Calculated properties

tetragonal Nb5Ge3, dilute-limit Ni incorporation; r2SCAN meta-GGA (remark: it replaces Ge); dissolution energy at saturation -0.30 eV; ΔV -3.3 Å³ per solute atom
cotunnite-type lead bromide in Pnma, orthorhombic; r2SCAN and r2SCAN+rVV10; high-frequency dielectric constant 5.56; lattice contribution to the permittivity ε_latt 26.1; refractive index (RI) 2.36; n_max − n_min 0.104; sub-gap reflectivity R 0.164; optical polarizability 13.0 Å³ per formula unit; vs experiment: refractive index = 2.53 (white light)
LiO2 in Fm-3m; r2SCAN meta-GGA; average volume per atom 7.9 Å3/atom; vs experiment: volume = 8.59 Å³/atom (diffraction)
orthorhombic cesium tetrabromogallate in Pnma, orthorhombic; r2SCAN+rVV10; energy separation ΔE to the next valence band 0.00 eV